First-principles data

Formula  Space group  System  Functional  Remark  Result  lab value
B33 NiTi  Cmcm, orthorhombic  -  MACE-MPA-0 (machine-learned potential)  -  lowest optical phonon at the zone centre (negative if imaginary) 137.8 cm⁻¹  -
C5H5O3N  P-1, triclinic  -  r2SCAN+rVV10  -  hole mass (at 14° from [1−10]) 2.3 m_e; hole mass (at 13° from [110]) 12 m_e; hole mass (at 8° from c) 23 m_e  -
ordered Zr0.8Ti0.2C  R-3m, rhombohedral  -  DFT-PBEsol  -  net moment 0.00 μB/atom  -
iron(III) metaphosphate  P-1, triclinic  -  r2SCAN+U  -  mean Bader charge (Fe) 2.08 e; mean Bader charge (P) 3.88 e; mean Bader charge (O) -1.52 e  -
D03 trimanganese silicide  -  +0.5% equibiaxial strain in (001)  MACE-MPA-0 (machine-learned potential)  -  energy relative to the unstrained cell 0.355 meV/atom; mean in-plane stress, positive in tension 1.042 GPa  -
C20H24Mo2N2O8  P-1, triclinic  -  r2SCAN+rVV10  -  electron mass (at 14° from [1−10]) 1.3 m_e; electron mass (at 16° from [01−1]) 9.9 m_e; electron mass (at 10° from [111]) 41 m_e  -
Sc2PdGe3  Cm, monoclinic  -  DFT-r2SCAN  -  mean Bader charge (Sc) 1.52 e; mean Bader charge (Pd) -1.00 e; mean Bader charge (Ge) -0.68 e  -
Na5C4S2  Cmcm, orthorhombic  -  linear response in r2SCAN  -  electron-phonon coupling λ 0.52  -
Ba2HfO4  I4/mmm, tetragonal  nitrogen substitutional on oxygen, 4c (0, 0.5, 0)  r2SCAN with HSE06 band edges  -  transition level above valence band (0/-1) 1.96 eV; transition level below conduction band (0/-1) 2.89 eV  -
rhombohedral ZnIn2S4  R3m  -  vdW-DF-cx  -  lowest optical phonon at the zone centre (negative if imaginary) 26.31 cm⁻¹  -
Cu7Ta2Nb3VO18  C2/m, monoclinic  -  DFT-r2SCAN  the magnetic order is undecided  largest atomic moment 0.75 μB; magnetisation 0.03 T; lead of parallel spins over the best other order 0.0 meV per magnetic atom  -
Ta2Be17  R-3m, rhombohedral  -  DFT-r2SCAN  -  colour CIELAB (L*) 75; colour CIELAB (a*) 2; colour CIELAB (b*) -1; colour CIELAB (C*) 2  -
Ba0.5Pb0.5ZrO3/SrSnO3 on BaSnO3(001)  -  -  a dielectric-dependent hybrid + SOC  this method failed a lab check: barrier for electrons  electron barrier from the first layer into the second -1.479 eV  -
EuMnSbF  Pmmn  at 4.5 GPa  PET-OMat-S (machine-learned potential)  -  lowest optical phonon at the zone centre (negative if imaginary) 62.56 cm⁻¹  -
ScPd8Te2  Immm, orthorhombic  -  DFT-r2SCAN  -  mean interband ε2 from 800 to 2500 nm 32  -
X2-Y2SiO5  C2/c  +2% biaxial strain in the (001) plane  DFT-HSE06  -  computed smallest direct gap 6.371 eV  unstrained Y2SiO5 (C2/c): optical gap = 6.69 eV (8 K)
Zr2In  C2/m, monoclinic  -  DFT-PBEsol  -  energy of formation -0.27 eV/atom  -
YRhSn  P-62m, hexagonal  -  PBEsol + SOC  -  superconducting temperature at other mu star (0.10) 1.6 K; superconducting temperature at other mu star (0.16) 0.56 K  -
antimony(V) oxide  Cmcm, orthorhombic  -  r2SCAN shifted to the HSE06 gap  -  computed onset above band gap 1.30 eV; onset of direct absorption at 10 per μm 4.45 eV; direct absorption at 589 nm 0.00 per μm; efficiency of an ideal solar cell 0.5 μm thick by direct absorption 9.8 %  -
Hf2Ni9Al  P4/mmm, tetragonal  -  DFT-r2SCAN  -  net spin moment (with spin-orbit coupling) 0.50 μB per formula unit  -
ordered Y2Mg0.5Zn0.5Ru  R-3m, rhombohedral  -  DFT-r2SCAN  -  bulk modulus 84 GPa  -
FeRh5Al4  P4/mmm  (111) surface  DFT-r2SCAN  -  surface energy 2.22 J/m2  -
La3FeSi3  C2/m, monoclinic  -  DFT-r2SCAN  -  electrons per atom (filled shells, La 5d) 2.3; band centre from the Fermi level (filled shells, La 5d) -2.08 eV; electrons per atom (filled shells, La 4f) 0.2; band centre from the Fermi level (filled shells, La 4f) -1.60 eV; electrons per atom (filled shells, Fe 3d) 6.7; band centre from the Fermi level (filled shells, Fe 3d) -2.62 eV  -
Y2Au5Al8Si2  Cmmm, orthorhombic  -  DFT-r2SCAN  -  electrons per atom (filled shells, Si 3p) 3.0; band centre from the Fermi level (filled shells, Si 3p) -3.64 eV  -
FrZnNiF6  Imma  -  r2SCAN+U  -  Neel temperature 49 K; mean field temperature 156 K; Curie Weiss temperature -136 K; magnon bandwidth 85 meV; fastest magnon speed 43 km/s; slowest magnon speed 10 km/s  -
cubic NiAl(111) on orthorhombic Sr2Si(100)  -  -  r2SCAN+rVV10 with HSE06 band edges  this method failed a lab check: a barrier's change between two metals on one substrate  electron barrier 0.32 eV; hole barrier 0.47 eV  -
Hf2Fe3Co  P63/mmc, hexagonal  double counting: fixed, bands: r2scan, kelvin: 600  r2SCAN+DMFT at 600 K with a fixed double counting, paramagnetic, with an assumed rate for phonons  -  resistivity at 600 K by DMFT 124 μΩ cm  -
Fm-3m Al(111) on P2/c Lu2WO6(001)  -  -  r2SCAN+rVV10  this method failed a lab check: work of separation  work of separation 1.47 J/m²  -
ordered HfSn0.5Ge0.5O4  I-4m2, tetragonal  shear strain of +1.5% between the [110] and [001] directions  PET-OMAD-S+D3(BJ) (machine-learned potential)  -  energy relative to the unstrained cell 0.572 meV/atom; shear stress 1.032 GPa  -
CrAsTe  Pca21, orthorhombic  -  DFT-r2SCAN  -  highest phonon frequency 257 cm-1; mean phonon frequency 167 cm-1; Debye temperature of the mean phonon frequency 321 K; widest phonon gap 50 cm-1; zero point energy 31.1 meV/atom; isochoric specific heat at 298 K 0.277 J/(g K)  -
magnesium tantalate  P321, trigonal  -  DFT-r2SCAN  signs depend on the cell's orientation  electrons' part of the Pockels coefficient (r41) 0.00 pm/V; electrons' part of the Pockels coefficient (r11) 0.08 pm/V  -
AgIrS2  P21/m, monoclinic  absolute temperature 300 K  DFT-r2SCAN  -  lattice thermal conductivity within one 100 nm grain (a) 9.5 W/(m K); lattice thermal conductivity within one 100 nm grain (b) 10 W/(m K); lattice thermal conductivity within one 100 nm grain (c) 5.6 W/(m K)  -